DFT results

DFT (r2SCAN) run on In3 Sc4 Sn1 (space group Pmma) finished: 5s orbital population per Sn atom (occupied states) = 1.4, mean energy of the filled tin 5s states measured from the Fermi level = -7.86 eV, 5p orbital population per Sn atom (occupied states) = 3.0, mean energy of the filled tin 5p states measured from the Fermi level = -3.02 eV
r²SCAN+rVV10 with HSE06 band edges run on Hg1 Mg1 Se2 (space group P-4m2), Cr(Mg) (remark: further charges may be stable) finished: zero-phonon line for hole capture in charge state 0 = 0.90 eV, relaxation energy for hole capture in charge state 0 = 0.34 eV, avg. phonon energy (h⁺ capture at q = 0) = 18 meV, Huang–Rhys factor (lower bound) for hole capture in the 0 charge state = 18.5, classical activation energy for non-radiative capture of a hole by the defect with charge 0 = 0.23 eV, photoluminescence peak energy for radiative recombination of a valence-band hole with the defect in charge state 0 = 0.56 eV
r²SCAN+U run on Ba1 F7 Fe1 Mn1 (space group C2/c) finished: C44 = 23.9 GPa, C55 = 26.6 GPa, C66 = 24.1 GPa, C15 = -6.0 GPa, C25 = 0.0 GPa, C35 = 3.6 GPa
DFT (r2SCAN) run on Ca3 N3 Rh1 (space group P6_3/m) finished: EFG V_zz (N) = -5.25 ×10²¹ V/m², (V_xx − V_yy)/V_zz at the N site = 0.34, N quadrupolar coupling constant C_Q (absolute value) = 2.59 MHz, highest nuclear quadrupole resonance frequency of nitrogen = 2.16 MHz
DFT (r2SCAN) run on Al1 Cr2(10-10) surface (space group P-3m1), 10.5 Å thick (remark: doubtful) finished: net spin moment = 0.67 μB/atom
MACE-MPA-0 (machine-learned potential) run on Pb4SSeTe2 (space group R3m) finished: volume per atom = 34.4 Å^3/atom
r²SCAN+U run on Cl8 Ga1 K1 Pu2 (space group P2/m) finished: EFG V_zz (K) = 1.48 ×10²¹ V/m², (V_xx − V_yy)/V_zz at the K site = 0.07, K quadrupolar coupling constant C_Q (absolute value) = 2.16 MHz, highest nuclear quadrupole resonance frequency of potassium = 1.08 MHz, EFG V_zz (Ga) = 2.82 ×10²¹ V/m², (V_xx − V_yy)/V_zz at the Ga site = 0.13
r²SCAN+rVV10 run on cristobalite-like GeSe2 (space group I-42d) finished: electron effective mass in the ab plane = 0.73 m₀, electron effective mass along [001] = 0.55 m₀
DFT (r2SCAN) run on Ag5 Th1 (space group F-43m) finished: spectral reflectance R(λ) at 450 nm = 54 %, spectral reflectance R(λ) at 550 nm = 56 %, spectral reflectance R(λ) at 633 nm = 62 %, spectral reflectance R(λ) at 650 nm = 63 %
DFT (r2SCAN) run on orthorhombic AgCNS (space group Pnnm), +2% biaxial strain in the (001) plane finished: volume per atom = 20.3 Å^3/atom; vs measured: unstrained AgCNS (Pnnm): volume = 20.16 Å³/atom (diffraction)
DFT (LDA) run on chalcopyrite CdSnAs2 (space group I-42d), +3% uniaxial strain along [110], other dimensions held (remark: without LO-TO splitting) finished: highest optical phonon frequency at Γ = 218 1/cm
DFT (r2SCAN) run on In2 Ir1 Na2 O6 (space group C2/m), 193Ir Mössbauer effect finished: Ir IS vs. Ir metal = -0.94 mm/s
DFT (LDA) run on O4 V1 Y1 (space group I4_1/amd) (remark: doubtful: it includes the strain energy of another functional's geometry) finished: ΔE_f = -3.36 eV per atom
DFT (r2SCAN) run on GaxAl1−xAs (x = 0.109) (space group F-43m), configurationally random alloy finished: enthalpy of mixing = 1.3 meV per atom, alloy interaction parameter = 0.026 eV per shared site, density = 3.87 g/cm3, volume in excess of the Vegard's law prediction = 0.0 %
DFT (r2SCAN) run on Ba1 Cs2 O12 P4 (space group I-4) finished: EFG V_zz (Cs) = -6.60 ×10²¹ V/m², (V_xx − V_yy)/V_zz at the Cs site = 0.33, Cs quadrupolar coupling constant C_Q (absolute value) = 0.547 MHz, highest nuclear quadrupole resonance frequency of cesium = 0.116 MHz, EFG V_zz (Ba) = -5.80 ×10²¹ V/m², (V_xx − V_yy)/V_zz at the Ba site = 0.00
r²SCAN+rVV10 run on Ag3 Ga1 Se4 Sr1 (space group Fdd2) finished: net spin moment = 0.00 μB/atom
DFT (r2SCAN) run on La4 Ni2 Sn5 (space group C2/m) finished: unscreened Drude plasma energy = 2.68 eV, smallest eigenvalue of the unscreened plasma frequency tensor = 1.63 eV, energy of the lowest plasmon mode = 12.92 eV, solar-weighted absorptance of an optically thick sample = 49 %, fraction of daylight transmitted by a 10-nm-thick film = 27 %, hyperbolic bandwidth = 0.00 eV
DFT (r2SCAN) run on Ti6CN2 (space group P42/mnm) finished: average volume of titanium atoms by Bader partitioning = 12.3 Å³, average volume of carbon atoms by Bader partitioning = 14.8 Å³, average volume of nitrogen atoms by Bader partitioning = 12.1 Å³
DFT (r2SCAN) run on N4 Y1 Zr3 (space group Pm-3m) (remark: metallic, and in good metals electrons carry most of the heat) finished: Wiedemann–Franz estimate of κ_e at T = 300 K = 43 W m-1 K-1, K/μ = 1.48, longitudinal wave speed c_L = 8.11 km s⁻¹, transverse elastic wave velocity v_t = 4.84 km s⁻¹, v_m = 5.35 km s⁻¹, Debye temperature T_D = 685 K, amorphous limit of the lattice thermal conductivity = 1.8 W m-1 K-1
r²SCAN shifted to the HSE06 gap run on Bi1 H2 O6 Re1 (space group P1) finished: n (λ = 589 nm, E nearly ⊥ bc) = 2.21, refractive index for 589 nm light polarised at an angle of 31° to the b-axis = 2.38, refractive index (589 nm, 58° from c) = 2.49
DFT (r2SCAN) run on ZrCuGa (space group P63/mmc), (0001) surface, ending in CuGa over Zr and, on the other side, ending in Zr over CuGa finished: γ_avg = 1.85 J/m², mean tensile surface stress averaged over in-plane directions = 0.4 N/m
DFT (r2SCAN) run on Li8 Nb1 O6 (space group P-1) finished: net spin moment = 0.00 μB/atom
r²SCAN+U shifted to the HSE06 gap run on B4 Ce1 O12 Y3 (space group R32) finished: n(0) = 1.68, electronic part of the relative permittivity (ε_el) = 2.82, index of refraction at 589 nm = 1.69, double refraction at long wavelengths = 0.047, optical birefringence at 589 nm = 0.049, Abbe number = 77
DFT (r2SCAN) run on Eu2TiO5 (space group Pnma) finished: elastic shear modulus = 61.2 GPa, modulus of elasticity = 160 GPa, Poisson ratio = 0.30, density = 6.36 g/cm3, bulk modulus −V(∂P/∂V) = 136 GPa, universal anisotropy = 0.29